rhombohedral ordered Mg$_{0.5}$Cd$_{0.5}$Se [No. 160], Cd$_\text{Mg}$ center, growth conditions giving the lowest defect formation energy by r2SCAN+rVV10 with HSE06 band edges -> formation energy (E$_{F}$ = E$_{g}$/2) -0.03 eV
X2-Y2SiO5 [C2/c], As on Si's site by r2SCAN with HSE06 band edges -> ZPL for capture of a valence-band hole (initial charge state -1) 3.63 eV, Franck–Condon relaxation energy on hole trapping by the -1 charge state 1.53 eV, mean phonon energy ħω for hole capture at q = -1 54 meV, lower bound on the HR factor for hole capture at charge -1 28.2, classical barrier for nonradiative hole capture in charge state -1 0.72 eV, luminescence band maximum for radiative capture of a hole by the defect with charge -1 2.10 eV
triclinic Zr$_{2}$TiO$_{6}$ (zirconium titanium oxide) [No. 2] by DFT (r2SCAN) -> cell volume per atom 13 A^3/atom
hexagonal Bi$_{2}$Nb$_{3}$S$_{6}$ (bismuth niobium sulfide) [No. 193] by DFT (r2SCAN) -> number of electrons in occupied 6s states per Bi atom 1.9, band center ε_6s − E$_{F}$ of occupied Bi states -10.73 eV, number of electrons in occupied 6p states per Bi atom 2.7, band center ε_6p − E$_{F}$ of occupied Bi states -2.63 eV, number of electrons in occupied 4d states per Nb atom 4.1, number of electrons in occupied 3p states per S atom 4.4
orthorhombic Rh-Cu-Zn compound Rh$_{3}$CuZn$_{4}$ [No. 63] by DFT (r2SCAN) -> formation energy -0.4 eV per atom
InGaSeS [P3m1] by r2SCAN+rVV10 -> average Bader charge of In 0.77 e, average Bader charge of Ga 0.86 e, average Bader charge of Se -0.75 e, average Bader charge of S -0.89 e
orthorhombic TmYAg$_{2}$Se$_{4}$ (thulium yttrium silver selenide) [No. 35] by DFT (r2SCAN) (remark: 4f levels left out) -> energy above the ground-state hull 0.0 meV per atom, density 6.79 g/cm3
rhombohedral SnGeSTe [No. 160] by GW (G0W0 from HSE06) (remark: doubtful: the gap is so narrow that the bands may be crossed or inverted) -> theoretical energy gap 0.1 eV
hexagonal Sc-Mg-Al compound Sc$_{2}$Mg$_{3}$Al$_{3}$ [No. 187] by DFT (r2SCAN) -> spectral position of the reflectivity minimum 420 nm, dip reflectance 50 %
tetragonal Y-Ni-Al compound YNiAl$_{6}$ [No. 123] by DFT (r2SCAN) -> imaginary part of the dielectric constant due to interband transitions at 0.5 eV 39, imaginary part of the dielectric constant due to interband transitions at 0.75 eV 43, imaginary part of the dielectric constant due to interband transitions at 1 eV 39, imaginary part of the dielectric constant due to interband transitions at 1.25 eV 30, imaginary part of the dielectric constant due to interband transitions at 1.5 eV 29, imaginary part of the dielectric constant due to interband transitions at 2 eV 26
trigonal Pt-Rh compound PtRh$_{2}$ [No. 164] by DFT (PBEsol) -> electron-phonon resistivity at 300 K 7 μΩ-cm
orthorhombic Y-Mg-Zn compound Y$_{3}$MgZn [No. 63] by DFT (r2SCAN) -> stiffness matrix element C$_{44}$ 44.8 GPa, stiffness matrix element C$_{55}$ 22.3 GPa, stiffness matrix element C$_{66}$ 42.8 GPa
monoclinic In$_{3}$AlN$_{3}$As [No. 6] by PET-MAD-S 1.6 (machine-learned potential) (remark: without LO-TO splitting) -> highest-frequency Γ mode without LO–TO splitting 655 cm⁻¹
monoclinic Ca-Sn compound Ca$_{5}$Sn$_{4}$ [No. 12] by DFT (r2SCAN) -> 450 nm reflectance 51 %, 550 nm reflectance 50 %, 633 nm reflectance 48 %, 650 nm reflectance 48 %
orthorhombic Sr$_{2}$Fe$_{2}$O$_{5}$ (strontium iron oxide) [No. 69] by r2SCAN+U -> cell volume per atom 14 A^3/atom [observed: Sr2Fe2O5 (Ima2): volume 13.57 Å³/atom (diffraction)]
CdIn2SiTe4 [I-42m] by DFT (r2SCAN) -> total magnetic moment per atom 0.0 μ_B/atom
tetragonal Nb-Fe-Ir compound NbFe$_{2}$Ir [No. 123] by DFT (r2SCAN) -> imaginary part of the dielectric constant due to interband transitions at 3 eV 22, imaginary part of the dielectric constant due to interband transitions at 5 eV 9.6
monoclinic sodium yttrium carbonate (NaY(CO$_{3}$)$_{2}$) [No. 15] by DFT (r2SCAN) -> formation energy -2.3 eV per atom
monoclinic Cs$_{4}$PdP$_{2}$Se$_{8}$ [No. 14] by r2SCAN+rVV10 -> theoretical E$_{g}$^dir 1.64 eV
orthorhombic In$_{3}$GeO$_{6}$ [No. 36] by r2SCAN with spin–orbit coupling (remark: The undoped crystal's own electrons and holes change the coefficient by 10 μV/K or more up to 10²¹ per cm³ at 300 K, up to 10²¹ at 600 K and up to 10²¹ at 900 K, and the second set's often at heavier doping and lower temperature too. Those values, of which some even have their sign reversed, hang on the overlap, and on giving electrons and holes the same relaxation time. r2SCAN can close a real gap. HSE06 gives these bands no gap) -> ratio of c-axis electrical conductivity to relaxation time at 300 K without doping 240 ×10¹⁸ per Ω m s, ratio of c-axis electrical conductivity to relaxation time at 600 K without doping 240 ×10¹⁸ per Ω m s, ratio of c-axis electrical conductivity to relaxation time at 900 K without doping 240 ×10¹⁸ per Ω m s
Pd2Pt5B2 [P-1] by DFT (r2SCAN) -> ρλ figure of merit along the worst transport axis 11.6 ×10⁻¹⁶ Ω m²
rhombohedral NaLi$_{2}$Au$_{3}$C$_{6}$ (sodium lithium gold carbide) [No. 155] by DFT (r2SCAN) -> theoretical energy gap 1.9 eV
Mg2Mo3O8 [P63mc], Mo on Mg's site, site 2b at 1/3 2/3 0.44 by hybrid DFT (HSE06) (remark: further charges may be stable) -> (3+/2+) thermodynamic transition level above the valence band edge 0.07 eV, (3+/2+) thermodynamic transition level below the conduction band edge 2.91 eV, (2+/+) thermodynamic transition level above the valence band edge 0.91 eV, (2+/+) thermodynamic transition level below the conduction band edge 2.08 eV, (+/0) thermodynamic transition level above the valence band edge 2.53 eV, (+/0) thermodynamic transition level below the conduction band edge 0.45 eV
CuHgSeBr [Pmma], Se vacancy by r2SCAN+rVV10 with HSE06 band edges (remark: further charges may be stable) -> (0/2−) thermodynamic transition level above the valence band edge 1.56 eV, (0/2−) thermodynamic transition level below the conduction band edge 0.26 eV